Simulation summary

Heusler FeCo2Ga, +1.6% isotropic strain within the (001) plane by DFT (PBEsol) → mean atomic volume 11.3 A^3/atom [expt.: unstrained FeCo2Ga (Fm-3m): volume = 11.80 Å³/atom (diffraction)]
ordered Ba0.25Sr0.375Ca0.375 (R32, rhombohedral) by r2SCAN meta-GGA → magnitude of the Sr quadrupole coupling constant 12.7 MHz, highest-frequency Sr NQR line 2.11 MHz, Vzz(Ca) 1.00 ×10²¹ V/m², asymmetry parameter of the electric field gradient at Ca 0.57, magnitude of the Ca quadrupole coupling constant 0.990 MHz, highest-frequency Ca NQR line 0.205 MHz
BiF3 (Pnma), electrons by r2SCAN + SOC → (PF/τ)_max (300 K) 16 ×10¹⁰ W/(m K² s), (PF/τ)_max (600 K) 27 ×10¹⁰ W/(m K² s), (PF/τ)_max (900 K) 31 ×10¹⁰ W/(m K² s)
ZrNi3B (Pm-3m, cubic) by MACE-MPA-0 (machine-learned potential) → mean atomic volume 12.3 A^3/atom
Zr2Ir3Al (P6_3/mmc, hexagonal) by r2SCAN meta-GGA → shear elastic modulus 82.3 GPa, Young's modulus 220 GPa, Poisson's ratio σ 0.33, D_calc 13.2 g cm⁻³, incompressibility K 220 GPa, A^U 2.0
CdZnPb2As4 (I-4) by HISS → calculated band gap 0.00 eV
Cs4MnAs2Cl12 (R-3m) by r2SCAN+U+rVV10 → in-plane (ab) electron effective mass 0.62 m_e, effective mass of electrons along the crystallographic c axis 0.95 m_e
Pb6CdSTe6 (R3m, rhombohedral), +1.5% isotropic strain within the (0001) plane by MACE-MPA-0 (machine-learned potential) → E_strain 2.690 meV/atom, mean in-plane stress (negative in compression) 0.856 GPa
TiNb6Mo2 (C2/m, monoclinic) by r2SCAN meta-GGA → absorptive part of the interband relative permittivity at 0.5 eV 123, absorptive part of the interband relative permittivity at 0.75 eV 64, absorptive part of the interband relative permittivity at 1 eV 44, absorptive part of the interband relative permittivity at 1.25 eV 32, absorptive part of the interband relative permittivity at 1.5 eV 26, absorptive part of the interband relative permittivity at 2 eV 24
Ca2MgAu4Si3 (P-4m2, tetragonal) by r2SCAN meta-GGA → magnitude of the Mg quadrupole coupling constant 0.242 MHz, highest-frequency Mg NQR line 0.073 MHz
K2AgP (Cmcm) by r2SCAN+rVV10 → E_above_hull 0.0 meV/atom, cohesive energy 2.58 eV/atom, D_calc 3.29 g cm⁻³
CaAg2Zn (Pnma, orthorhombic) by r2SCAN meta-GGA → 4d-projected electron count per Ag site in the occupied bands 9.9, centre of gravity of the occupied Ag 4d states with respect to the Fermi energy -5.02 eV, 3d-projected electron count per Zn site in the occupied bands 10, centre of gravity of the occupied Zn 3d states with respect to the Fermi energy -7.57 eV
ordered Mg0.5Cd0.5Te (P-4m2, tetragonal), praseodymium atom occupying a cadmium lattice site, in the growth regime where the defect forms most readily by r2SCAN+rVV10 with HSE06 band edges (remark: further charges may be stable) → formation energy with the Fermi level at midgap 1.22 eV
Li3V5O10 (P-1, triclinic) by r2SCAN+U → total magnetic moment per atom 0.00 μ_B/atom
Ba2Sr2Ca3 (P-1, triclinic) by r2SCAN meta-GGA → shear elastic modulus 7.2 GPa, Young's modulus 18.2 GPa, Poisson's ratio σ 0.25, D_calc 2.57 g cm⁻³, incompressibility K 12.3 GPa, A^U 3.1
C10H14BrN3O2 (Cc, monoclinic) by r2SCAN+rVV10 shifted to the HSE06 gap → refractive index n (λ → ∞) 1.80, high-frequency dielectric constant ε∞ 3.25, refractive index n (λ = 589 nm) 1.87, static electronic birefringence 0.458, birefringence at a wavelength of 589 nm 0.556, Abbe value 14
Cd3HgS2Te2 (P3m1), (11-20) surface, 8.7 Å film by HSE06 hybrid DFT → γ_surf 0.15 J/m2
ordered CdTe0.5S0.5Se2 (C2/m, monoclinic), 1:1 superlattice by HSE06 hybrid DFT → calculated band gap 0.00 eV
WPd6Cu (P4/mmm, tetragonal) by r2SCAN meta-GGA (remark: metallic, and in good metals electrons carry most of the heat) → Pugh's ratio B/G 2.51, longitudinal sound velocity vL 4.94 km/s, vt 2.52 km/s, average elastic wave velocity vm 2.82 km/s, ΘD 344 K, lower limit of lattice thermal conductivity 0.93 W/mK
MnAuAl2 (P4/mmm, tetragonal) by r2SCAN meta-GGA → bulk resistivity times mean free path along the axis where the product is largest 11.8 ×10⁻¹⁶ Ω m², spin polarization of the current 36 %
CaZr(BO3)2 (R-3) by r2SCAN meta-GGA → electron density-of-states effective mass 4.4 m_e, NC (300 K) 2.3e+20 cm⁻³, energy separation to the next conduction band 0.34 eV, hole effective mass mp* 2.4 m_e, density of states effective mass of holes 5.1 m_e, effective density of states in the valence band at 300 K 2.9e+20 cm⁻³
MgCl2 on Bi2Te2S by r2SCAN+rVV10 with HSE06 band edges (remark: this method failed a lab check: barrier for holes) → VBO (Bi2Te2S − MgCl2) 3.58 eV
LaAu4ZnIn (I-4m2), on the lattice of SrAu4ZnIn by HSE06 hybrid DFT → calculated band gap 0.00 eV
KBPO4F (Cc), holes by r2SCAN + SOC (remark: The holes are so heavy that they may hop rather than move in bands, which the calculation assumes) → (PF/τ)_max (300 K) 3.8 ×10¹⁰ W/(m K² s), (PF/τ)_max (600 K) 3.1 ×10¹⁰ W/(m K² s), (PF/τ)_max (900 K) 3.0 ×10¹⁰ W/(m K² s)
Ba2SrPbS4 (P2/m, monoclinic), lattice fixed to that of Ba2SrCaS4 by HSE06 hybrid DFT (remark: doubtful) → harmonic mean of the directional hole effective masses 0.551 m_e
Li2GeO3 (lithium metagermanate) (Cmc2_1, orthorhombic) by r2SCANh → calculated band gap 5.48 eV [expt.: optical gap = 6.0 eV]
Cu6Ni2Al3GeS12 (I-4, tetragonal), double counting: fixed, bands: pbesol, kelvin: 600 by PBEsol+DMFT at 600 K with a fixed double counting → share of the density of states projected onto magnetic ions at the poorer gap edge in dynamical mean-field theory (0 if there is no gap or a wide band sets it) 0.00 %
MgAg3Ga2 (Cmmm) by r2SCAN meta-GGA → Ag 4d PDOS at EF (states/eV/Ag atom) 0.057, Ga 4s PDOS at EF (states/eV/Ga atom) 0.12, Ga 4p PDOS at EF (states/eV/Ga atom) 0.46
CeCuTeS (P21/c) by r2SCAN meta-GGA → formation energy -1.44 eV/atom
Ag2SiTeO6 (R3, rhombohedral) by r2SCAN meta-GGA (remark: doubtful) → static k value 10.8
kagome Fe3Sn2, Bi at infinite dilution by r2SCAN meta-GGA (remark: it replaces Sn; with a chemical potential of 0.0 eV for the replaced atom) → ΔH_sol (elemental solute reference) 0.65 eV
MgSnN2 (Pna21), O on N's site, site 4a at 0.08 0.62 0.38, in equilibrium with the phases into which the crystal would decompose by r2SCAN with HSE06 band edges → formation energy (charge 0, Fermi level at VBM) 1.81 eV